Computed values

Experimentally, CdF2 (Fm-3m) at ambient pressure has a thermal conductivity of 4.4 W/(m K) (300 K, steady-state longitudinal heat flow).
Task: estimate the GGA-PBEsol result for fluorite CdF2 (external pressure of 3 GPa).
Answer: lowest optical phonon at the zone centre (negative if imaginary) 240.6 cm⁻¹, mean lattice thermal conductivity at 300 K 5.700 W/(m K) and mean lattice thermal conductivity at 300 K with a single isotope of each element 5.724 W/(m K)

Q: What does GGA-PBEsol give for InLiO (space group P4/mmm, No. 123) ((110) in-plane biaxial strain of +1.5%)?
A: The lowest optical phonon at the zone centre (negative if imaginary) is 86.47 cm⁻¹.

Q: What does SevenNet-l3i5 (machine-learned potential) give for Hf2ZrTaN4 (space group I-4m2, No. 119)?
A: The lowest optical phonon at the zone centre (negative if imaginary) is 80.04 cm⁻¹.

Task: estimate the PET-OMAD-S (machine-learned potential) result for NbZr2CN2 (space group P3m1, No. 156).
Answer: lowest optical phonon at the zone centre (negative if imaginary) 137.1 cm⁻¹

Q: What does PET-OMat-S (machine-learned potential) give for ZrNbMoC2 (space group R3m)?
A: The lowest optical phonon at the zone centre (negative if imaginary) is 118.1 cm⁻¹.

Task: estimate the GGA-PBE result for GaAl2PAs2 (space group P3m1) (+1.5% biaxial strain in the (0001) plane).
Answer: lowest optical phonon at the zone centre (negative if imaginary) 68.27 cm⁻¹

Q: What does GGA-PBEsol give for GaAl3Sb2As2 (space group P-4m2, No. 115)?
A: The lowest optical phonon at the zone centre (negative if imaginary) is 48.80 cm⁻¹.

Task: estimate the revPBE result for Ca2N (space group R-3m, No. 166) ((0001) in-plane biaxial strain of +0.75%).
Answer: lowest optical phonon at the zone centre (negative if imaginary) 163.7 cm⁻¹

Q: What does PET-OMat-S+D3(BJ) (machine-learned potential) give for HgCd3S3Se (space group P3m1)?
A: The lowest optical phonon at the zone centre (negative if imaginary) is 25.15 cm⁻¹.

Task: estimate the PET-OMat-S (machine-learned potential) result for InGaBN3 (space group Imm2, No. 44).
Answer: lowest optical phonon at the zone centre (negative if imaginary) 73.37 cm⁻¹

Task: estimate the r²SCAN result for fluorite-type PtGa2 (space group Fm-3m, No. 225).
Answer: lowest optical phonon at the zone centre (negative if imaginary) 164.7 cm⁻¹

When unstrained AlP (zincblende, F-43m) is measured, the thermal conductivity is 0.9 W/(cm K).
Q: What does GGA-PBEsol give for zinc-blende AlP (under uniaxial strain of +1% in the [111] direction)?
A: The lowest optical phonon at the zone centre (negative if imaginary) is 430.1 cm⁻¹, the mean lattice thermal conductivity at 300 K is 84.30 W/(m K), the lattice thermal conductivity across the c axis at 300 K is 85.49 W/(m K) and the mean lattice thermal conductivity at 300 K with a single isotope of each element is 84.30 W/(m K).

Q: What does PET-OMat-S (machine-learned potential) give for δ′-Ti2N?
A: The lowest optical phonon at the zone centre (negative if imaginary) is 206.3 cm⁻¹.

Task: estimate the SevenNet-l3i5 (machine-learned potential) result for Pd2GeSi (space group Pmn21, No. 31).
Answer: lowest optical phonon at the zone centre (negative if imaginary) 62.09 cm⁻¹

Q: What does EAM (force field) give for B2 MgAu (under uniaxial strain of -0.8% in the [001] direction)?
A: The lowest optical phonon at the zone centre (negative if imaginary) is 252.5 cm⁻¹.

As measured, unstrained SiC (2H, P63mc) has a refractive index of 2.6686 (at 500 nm). As measured, unstrained SiC (P63mc) has an electronic permittivity of 6.84 (along c, long-wavelength limit of Cauchy fit to measured indices). As measured, unstrained SiC (moissanite, P63mc) has a size of the birefringence of 0.043 (synthetic).
Q: What does GGA-PBEsol give for wurtzite SiC ((0001) in-plane biaxial strain of +1.5%)?
A: The lowest optical phonon at the zone centre (negative if imaginary) is 254.0 cm⁻¹, the mean electronic relative permittivity is 7.167, the long-wavelength refractive index (mean over directions) is 2.677 and the birefringence (extraordinary less ordinary index) is 0.047.